DFT results

When β-Li3N ([1-100] axis strained uniaxially by +1.5%) is calculated with GGA-PBEsol, the bulk modulus B is 66 GPa.
We ran r2SCAN+D3(BJ)-ATM on a sheet of β-InSe (space group P63/mmc) (1 layer) and found that its cleavage energy Ecl is 0.2 J/m2.
When LiNO3 (space group No. 167) (ion: Li, by: vacancy, directions: 3) is calculated with rev-vdW-DF2 (on a learned potential's structures, which DFT didn't relax again where its forces were small, with any size correction from that potential's own relaxations), the Em (Li vacancy, 3D) is 0.78 eV.
We ran r2SCAN+rVV10 on Cu2HgSCl2 (space group C2/m) and found that its theoretical density is 5.70 g/cm^3, its formation energy ΔEcp relative to the most competing phases is 35 meV per atom and its cohesive energy Ec is 2.98 eV per atom.
When AsMoSi (space group No. 129) is calculated with GGA-PBEsol, the N(E) within ~0.2 eV of EF is 0.570 states/eV per atom, the polycrystalline shear modulus in the Voigt-Reuss-Hill approximation is 89.78 GPa, the E_VRH is 230.4 GPa, the elastic stiffness c11 is 249.3 GPa, the elastic stiffness c12 is 153.7 GPa and the elastic stiffness c13 is 120.0 GPa.
When zinc-blende AlP (space group F-43m) (at 8 GPa) is calculated with PBEsol+D3, the average electron effective mass is 0.30 mₑ.
We ran r²SCAN on C3Li2O9Zn2 (space group No. 5) and found that its net spin moment is 0.0 Bohr magnetons per atom.
We ran HSE06+D3 on YScCCl2 (space group P3m1) and found that its ΔHf is -1.8 eV per atom.
When a 2D sheet of InS (untwisted bilayer, S facing a hollow of the other layer) is calculated with MACE-MPA-0+D3(BJ) (machine-learned potential), the interlayer binding energy of the bilayer is 0.312 J/m2.
We ran GGA-PBEsol on N4Ta3V (space group No. 187) and found that its lowest zone-center optical phonon frequency (negative if imaginary) is 106.6 cm⁻¹.
Measurements on CCaO3 (R-3c) find a volume of 12.27 Å³/atom (diffraction). When calcite CCaO3 is calculated with GGA-PBEsol, the volume is 12 Å³/atom.
We ran r²SCAN on La2N3U (space group No. 71) and found that its maximum on-site magnetic moment is 1.24 μ_B, its magnetisation μ0M is 0.00 T, its magnitude of the spin polarization at the Fermi level is 0.0 % and its energy advantage of parallel spin alignment over the best alternative arrangement is -12 meV per magnetic atom.
When GaLiSr2Zn2 (space group No. 187) is calculated with r²SCAN, the volume is 26 Å³/atom.
Experiment gives CaLu2Se4 (rhombohedral) a density of 6.1 g/cm³ (X-ray). We ran r2SCAN+rVV10 on CaLu2Se4 (space group No. 141) and found that its theoretical density is 6.36 g/cm^3, its formation energy ΔEcp relative to the most competing phases is 63 meV per atom and its cohesive energy Ec is 5.27 eV per atom.
We ran GGA-PBE on BaSrCd4As4 (space group C2/m) and found that its ΔHf is -0.6 eV per atom.
When LuRu2Si2 (space group No. 139) is calculated with GGA-PBEsol, the bulk modulus B is 173 GPa.
When sellaite (F2Mg) is calculated with PET-OMAD-S (machine-learned potential), the lowest zone-center optical phonon frequency (negative if imaginary) is -31.97 cm⁻¹.
We ran r2SCAN+rVV10 on Ag3ClS (space group No. 146) and found that its volume is 21 Å³/atom.
We ran phonons alone in PBEsol, at 300 K on BiCaPd (space group No. 216) and found that its electronic mean free path ℓ at T = 300 K is 5.2 nm.
When CaCuZn (space group Pnma) is calculated with GGA-PBEsol, the net spin moment is 0.0 Bohr magnetons per atom.
When BCU (space group No. 63) is calculated with r²SCAN, the theoretical density is 11.88 g/cm^3, the formation energy ΔEcp relative to the most competing phases is -43 meV per atom, the cohesive energy Ec is 6.95 eV per atom and the DOS at the Fermi level is 0.73 per eV per atom.
We ran a constant relaxation time in r2SCAN with spin-orbit coupling on Hg2O (space group P-1) (temperature: 600, doping: 20) and found that its n-type Seebeck coefficient S (CRTA, n = 10²⁰ cm⁻³, T = 600 K) is -134 μV/K and its S (p-type, 10²⁰ cm⁻³, 600 K, constant τ) is 330 μV/K.
As measured, Na2O4S (thenardite, Fddd) has a highest zone-centre phonon of 1154 cm⁻¹ (Raman spectroscopy). We ran r²SCAN on Na2O4S (space group No. 82) (remark: without LO-TO splitting) and found that its maximum zone-center phonon frequency (no LO-TO splitting) is 1099 cm⁻¹.
We ran r²SCAN on O6Pr2RhSc (space group No. 14) (remark: without LO-TO splitting) and found that its maximum zone-center phonon frequency (no LO-TO splitting) is 682 cm⁻¹.